When Pt₃IrB₂ (space group C2/m, no. 12) is calculated with r2SCAN, the nearest neighbours (Ir–B) is 2.06 Å and the nearest neighbours (Pt–B) is 2.16 Å. We ran r2SCAN+rVV10 on RuC4O4F6 (space group P-1) and found that its vibrational free energy (50 K) is 108 meV/atom, its vibrational free energy (100 K) is 105 meV/atom, its vibrational free energy (200 K) is 95 meV/atom, its vibrational free energy (298 K) is 80 meV/atom, its vibrational free energy (600 K) is 3 meV/atom and its vibrational free energy (1000 K) is -148 meV/atom. We ran AM05 on Cs2CoRhS4 (space group Imm2) (remark: doubtful: it includes the strain energy of another functional's geometry) and found that its energy of formation is -0.74 eV/atom. We ran r2SCAN on Ga₃Ba (space group P6₃/mmc, no. 194) and found that its wavelength (dip in reflectance) is 490 nm and its reflectance (dip in reflectance) is 52 %. We ran r2SCAN with hybrid band edges on Al₂Hf₂O₇ on GaN (remark: a learned potential made the glass; this method failed a lab check: barrier for electrons) and found that its electron barrier is 2.356 eV. When GaN(0001)A (P6₃mc) with a Li₃PO₄(101) (Pnma) overlayer is calculated with r2SCAN+rVV10, the work of separation is 1.76 J/m², the shortest distance across is 1.88 Å and the interface dipole is -0.640 eV. We ran r2SCAN on AuPdBa₂ (space group P2₁/m, no. 11) and found that its energy of formation is -0.69 eV/atom. When MnZr₃Hf₃Sb₂ (space group P6̄2m, no. 189) is calculated with r2SCAN, the field gradient Vzz (Sb) is 0.49 ×10²¹ V/m², the field gradient's asymmetry (Sb) is 0.20, the quadrupole coupling size (Sb) is 6.46 MHz and the highest NQR line (Sb) is 1.92 MHz. When the (100) surface plane of zhangpeishanite (BaClF) (terminated by BaClF over BaClF) is calculated with r2SCAN, the surface energy is 0.50 J/m2. We ran HSE06 on CuGaSnSe4 (space group I-4) and found that its calculated band gap is 1.55 eV. When CuGaSnSe4 (tetragonal) is measured, the band gap is 1.42 eV. When SnNi₅Te₂ (space group I4/mmm, no. 139) is calculated with r2SCAN+rVV10, the mean Bader charge (Ni) is -0.09 e, the mean Bader charge (Sn) is 0.55 e and the mean Bader charge (Te) is -0.04 e. We ran HSE12s on PtAuWV (space group Pmmm, no. 47) (in the VWRhPt lattice) and found that its lowest optical phonon at the zone centre (negative if imaginary) is 80.66 cm⁻¹. We ran r2SCAN+rVV10 shifted to the HSE06 gap on Pu₂Tl₃LiS₆ (space group C2/m, no. 12) and found that its refractive index at 589 nm (at 12° from c) is 3.09, its refractive index at 589 nm (along b) is 3.33 and its refractive index at 589 nm (at 29° from a) is 3.45. When Li on the K site in V₃KO₈ (space group P2₁/m, no. 11) (1/4 substitution) is calculated with r2SCAN0, the calculated widest gap near the Fermi level is 4.445 eV and the calculated gap between filled and empty levels is 4.445 eV. Experiment gives undoped V3KO8 (P21/m) a band gap of 1.91 eV (powder, diffuse reflectance). When Al₄Ni₂Sc (space group Pnma, no. 62) is calculated with r2SCAN, the reflectance (450 nm) is 50 %, the reflectance (550 nm) is 47 %, the reflectance (633 nm) is 47 % and the reflectance (650 nm) is 48 %. We ran LDA on V₂GaInAs₄ (space group Amm2, no. 38) and found that its density of states within about 0.4 eV of the Fermi level is 0.641 states/eV per atom, its spin polarisation near the Fermi level is 80.65 % and its largest spin moment on one atom is 1.749 μB. When AlBN2 (space group P-4m2) (+1.5% biaxial strain in the (110) plane) is calculated with PET-MAD-S 1.6 (machine-learned potential) (remark: without LO-TO splitting), the top optical phonon is 944 cm-1. When holes in NbYSrBaO₆ (space group P1̄, no. 2) is calculated with HSE06 with spin–orbit coupling, the highest power factor over relaxation time (300 K) is 24 ×10¹⁰ W/(m K² s), the highest power factor over relaxation time (600 K) is 31 ×10¹⁰ W/(m K² s) and the highest power factor over relaxation time (900 K) is 34 ×10¹⁰ W/(m K² s). When TaAl₃LaSr₃O₁₂ (space group Cmmm, no. 65) is calculated with r2SCAN, the quadrupole coupling size (Ta) is 440 MHz and the highest NQR line (Ta) is 90.6 MHz. When the CuNi₃(101̄1) surface (space group R3̄m, no. 166) (terminated by half a layer of Cu over Ni) is calculated with r2SCAN, the surface energy is 2.22 J/m2. When Al₉Fe₃Y₂ (space group Cmcm, no. 63) is calculated with r2SCAN, the mean Bader charge (Y) is 1.49 e, the mean Bader charge (Fe) is -2.49 e and the mean Bader charge (Al) is 0.50 e. When holes in GeRuSe (space group Pmn2₁, no. 31) is calculated with r2SCAN with spin–orbit coupling (remark: The undoped crystal's own electrons and holes change the coefficient by 10 μV/K or more up to 10¹⁸ per cm³ at 600 K and up to 10²⁰ at 900 K, and the second set's often at heavier doping and lower temperature too. Those values, of which some even have their sign reversed, hang on the gap, and on giving electrons and holes the same relaxation time. r2SCAN usually makes a gap too narrow. HSE06 gives these bands a gap of 1.10 eV), the Seebeck coefficient at 600 K (doping 1e+18 per cm³) is 506 μV/K, the Seebeck coefficient at 600 K (doping 1e+19 per cm³) is 561 μV/K, the Seebeck coefficient at 600 K (doping 1e+20 per cm³) is 369 μV/K and the Seebeck coefficient at 600 K (doping 1e+21 per cm³) is 190 μV/K. We ran r2SCAN on Ti3Nb2B2 (space group Cmmm) and found that its density is 6.09 g/cm³, its energy above competing phases is 85 meV/atom, its cohesive energy is 6.04 eV/atom and its states at Fermi level is 0.99 per eV per atom. We ran r2SCAN shifted to the HSE06 gap on CdBa₂S₂F₂ (space group P4̄m2, no. 115) and found that its refractive index at long wavelengths is 2.04, its electronic permittivity is 4.17, its refractive index at 589 nm is 2.12, its birefringence at long wavelengths is 0.041, its birefringence at 589 nm is 0.052 and its Abbe number is 18. When TmNdK₂S₄ (space group P2/m, no. 10) is calculated with HSE06 (remark: 4f levels left out), the calculated band gap is 3.13 eV. We ran TM on CsTlVF2Br4 (space group I-4m2) and found that its net moment is 0.11 μB/atom. We ran r2SCAN on MnAgS₂ (space group P1̄, no. 2) and found that its net moment is 0.00 μB/atom. When YTlP₂Se₆ (space group P2₁, no. 4) is calculated with HSE06, the calculated band gap is 2.08 eV. When conduction electrons in InHgAsSe (space group R3m, no. 160) is calculated with r2SCAN with spin–orbit coupling (remark: The undoped crystal's own electrons and holes change the coefficient by 10 μV/K or more up to 10¹⁸ per cm³ at 300 K, up to 10¹⁸ at 600 K and up to 10¹⁹ at 900 K, and the second set's often at heavier doping and lower temperature too. Those values hang on the gap, and on giving electrons and holes the same relaxation time. r2SCAN can close a real gap), the highest power factor over relaxation time (300 K) is 0.70 ×10¹⁰ W/(m K² s), the highest power factor over relaxation time (600 K) is 2.0 ×10¹⁰ W/(m K² s) and the highest power factor over relaxation time (900 K) is 4.1 ×10¹⁰ W/(m K² s). We ran r2SCAN+rVV10 on Fm-3m HfN(100) on P-1 In4Sn3O12(01-1) and found that its shortest distance across is 1.94 Å and its interface dipole is -2.68 eV. When a bilayer of Ti₂PTe₂ is calculated with r2SCAN+rVV10, the normal stiffness is 47.8 GPa/nm, the shear stiffness is 15.6 GPa/nm and the gap between the layers' outermost nuclei is 3.43 Å. When Bi₂MgSr₂ (space group Cmc2₁, no. 36) is calculated with HSE06 with spin–orbit coupling, the undoped Seebeck coefficient with scattering by density of states (300 K) is -786 μV/K, the undoped Seebeck coefficient with scattering by density of states (600 K) is -387 μV/K and the undoped Seebeck coefficient with scattering by density of states (900 K) is -252 μV/K.